- hexagonal Sb2Te (P-3m1), -0.8% uniaxial strain along [1-100]: vdW-DF D(E) averaged from about 0.2 eV below to about 0.2 eV above EF 0.076 states/eV per atom, E_strained − E_unstrained 0.285 meV per atom, uniaxial stress (+ tensile, − compressive) -0.290 GPa
- Mg3In13 (P4/mmm): r2SCAN meta-GGA unscreened Drude ħω_p 7.53 eV, minimum unscreened plasma energy over polarizations 6.94 eV, lowest bulk plasmon energy 11.24 eV, −Re(ε)/Im(ε) at a wavelength of 633 nm 3.3, fraction of incident sunlight absorbed by an opaque specimen 9 %, visible light transmittance of a 10 nm film 15 %
- AgCuIr (P4/nmm, #129): r2SCAN meta-GGA real part of the dielectric function at 633 nm -16, dielectric loss factor ε″ at 633 nm wavelength 27
- Zn4CdSe3Te2 (Cm, #8): r2SCAN meta-GGA mean atomic volume 26.1 Å³ per atom
- Sn2NiBa (Cmcm, #63): r2SCAN meta-GGA E_f -0.52 eV per atom
- FeSn2(BO3)2 (C2/m): r2SCAN+U+rVV10 energy above the ground-state hull 152 meV per atom, ρ_calc 4.84 g/cm³, DFT+SOC formation energy -1.900 eV per atom
- CoFe (Amm2, #38): r2SCAN meta-GGA Fe 3d electron count per atom (filled states) 6.7, centroid of the occupied Fe 3d PDOS (EF = 0) -3.09 eV, Co 3d electron count per atom (filled states) 7.7, centroid of the occupied Co 3d PDOS (EF = 0) -3.04 eV
- Be16Ge8Si8P31N (P1, #1): r2SCANh magnetic moment 0.00 μB per atom
- NbS on 6H-SiC(000-1): r2SCAN with HSE06 band edges (remark: this method failed its lab check) Schottky barrier height for electrons 1.46 eV, Schottky barrier height for holes 1.45 eV
- Ir2NiV (P4/mmm, #123): r2SCAN meta-GGA mean combined spin moment of each V atom and the polarization it induces 0.34 μ_B
- K2GeAs2 (Ibam, #72), K self-interstitial, in the growth regime where the defect forms most readily: r2SCAN+rVV10 with HSE06 band edges midgap formation energy 1.04 eV
- Ir3Rh3Y2B4 (P2/m, #10): r2SCAN meta-GGA reflectance at 450 nm 47 %, reflectance at 550 nm 55 %, reflectance at 633 nm 58 %, reflectance at 650 nm 58 %
- AlInMgTe4 (I-4, #82), Mg-site Li, in the growth regime where the defect forms most readily: r2SCAN+rVV10 with HSE06 band edges (remark: further charges may be stable) midgap formation energy 0.14 eV
- Pb2Hg2S3Te (R3m): GGA-PBEsol mean atomic volume 31.4 Å³ per atom
- hexagonal La2O3, Ag diffusing interstitially, 1+ charge state: RPA+ on r2SCAN's orbitals (remark: this method missed its lab check) barrier height for (0 0 1) in-plane migration 1.08 eV
- WSe2 (P63/mmc): HSE06+D3 mean atomic volume 18.9 Å³ per atom; vs measured: volume = 20.26 Å³/atom (diffraction)
- LaAl2 (Imma): r2SCAN meta-GGA m(La) 0.21 μ_B
- InPd4Fe (C2/m, #12): r2SCAN meta-GGA shear modulus 40.6 GPa, tensile modulus 112 GPa, Poisson's ratio ν 0.38, ρ_calc 10.8 g/cm³, hydrostatic bulk modulus 160 GPa, universal anisotropy factor AU 3.5
- Ni3V2O8 (Cmce): r2SCAN+U energy above the ground-state hull 0.0 meV per atom, ρ_calc 4.85 g/cm³; vs measured: density = 4.86 g/cm³ (powder, X-ray density, X-ray and neutron diffraction)
- CdGaPS (Pca21): DD-RSH-CAM with spin-orbit coupling calculated band gap Eg 2.58 eV
- PbFeCu (P4/nmm, #129): rVV10 elastic stiffness coefficient c13 52.35 GPa, elastic stiffness coefficient c33 69.31 GPa, elastic stiffness coefficient c44 37.69 GPa, maximum local spin moment 2.519 μ_B, atomic orbital magnetic moment (most magnetic element) 0.065 μ_B, polycrystalline Poisson's ratio ν (Hill average) 0.325
- double perovskite PtZnLa2O6, electron trapped by its own lattice distortion: r2SCAN meta-GGA self-trapping energy 0.44 eV, energy level below the conduction band minimum 1.38 eV, energy cost of the lattice distortion 0.94 eV, activation energy for hopping 0.25 eV
- In2BiCaTe4 (P2/m, #10): r2SCAN+rVV10 Ca–Te nearest-neighbor distance 3.16 Å, Bi–Te nearest-neighbor distance 3.17 Å, In–Te nearest-neighbor distance 3.17 Å
- MgIn2SnAs4 (I-42m), V on Sn's site: r2SCAN+rVV10 with HSE06 band edges spectral width of the emission at T = 300 K (h⁺ capture, initial q = -1) 0.19 eV